crystal, symmetry, case, measured, method, remark, result
Al4Zn3CuY2, P-4m2, -, -, r²SCAN, -, permittivity at 633 nm (ε1) 3.1; permittivity at 633 nm (ε2) 21
ordered ZnSe0.8S0.2, R3m, N_S, -, r2SCAN with HSE06 band edges, -, transition level above valence band (0/-1) 0.11 eV; transition level below conduction band (0/-1) 2.34 eV
SnPbCdMgTe4, P2/m, -, -, MACE-MPA-0 (machine-learned potential), -, volume 31 Å³/atom
CoCr3B2, Fmm2, -, -, r²SCAN, -, calculated band gap 0.0 eV
C4H3Cl2NS, P2_1/c, at 6 GPa, "C4H3Cl2NS (P21/c): a = 4.243, b = 17.151, c = 9.164 Å (single crystal, 293 K, single-crystal X-ray diffraction, on the paper's own axes)", r2SCAN+D3(BJ), -, lattice constant a 3.685 Å; lattice constant b 15.64 Å; lattice constant c 8.593 Å; density 2.254 g/cm³; mean distance to the nearest neighbour 1.323 Å; shortest distance from N to its first shell of neighbours 1.295 Å
Hf4C2TeS, P-6m2, -, -, r²SCAN, -, plasma frequency 3.06 eV; rms Fermi velocity 5.75 ×10⁵ m/s; resistivity times mean free path 32.5 ×10⁻¹⁶ Ω m²; lowest plasma frequency 2.32 eV; highest plasma frequency 3.37 eV; resistivity times mean free path along best axis 26.5 ×10⁻¹⁶ Ω m²
P31c Ge3N4(10-10) on I-42d CdSnP2(110), -, -, -, r2SCAN+rVV10 with HSE06 band edges, -, valence offset (film less substrate) -1.50 eV; conduction offset (film less substrate) 1.13 eV
PtYCa2, P4mm, -, -, r²SCAN, -, states at Fermi level with spin-orbit coupling 0.63 per eV per atom; cohesive energy with spin-orbit coupling 3.93 eV/atom
Bi4Ba7O, C2/m, -, -, r2SCAN+rVV10, -, energy above hull 110 meV/atom; cohesive energy 3.77 eV/atom; density 5.74 g/cm³; formation energy with spin-orbit coupling -1.377 eV/atom
La4Rh2Pd5, P2/m, -, -, r²SCAN, -, volume 22 Å³/atom
Ni2TiSi3, I4/mmm, -, -, r²SCAN, -, plasma frequency 3.23 eV; rms Fermi velocity 3.67 ×10⁵ m/s; resistivity times mean free path 18.6 ×10⁻¹⁶ Ω m²; lowest plasma frequency 1.98 eV; highest plasma frequency 3.70 eV; resistivity times mean free path along best axis 14.2 ×10⁻¹⁶ Ω m²
Ag2BaSiS4, I222, -, -, r2SCAN+rVV10, -, net moment 0.0 μB/atom
a-Fe74B13Co7Nb6, -, -, -, r²SCAN, a learned potential made the glass; this method failed its lab check, vibrational thermal conductivity at 300 K 0.90 W/(m K)
PaBiBa2S6, C2/m, -, -, r2SCAN shifted to the HSE06 gap + SOC, -, refractive index at 589 nm (along b) 3.05; refractive index at 589 nm (at 20° from a) 3.07; refractive index at 589 nm (at 16° from c) 3.08
MgZn2Cl6, C2/m, -, -, rVV10, -, shear modulus (Hill average) 12.49 GPa; Young's modulus (Hill average) 32.50 GPa; Poisson's ratio (Hill average) 0.301
ordered AlSb0.125As0.875, F-43m, -, -, r2SCAN + SOC, -, undoped conductivity over relaxation time (600 K) 1.8e-05 ×10¹⁸ per Ω m s; undoped conductivity over relaxation time (900 K) 0.0021 ×10¹⁸ per Ω m s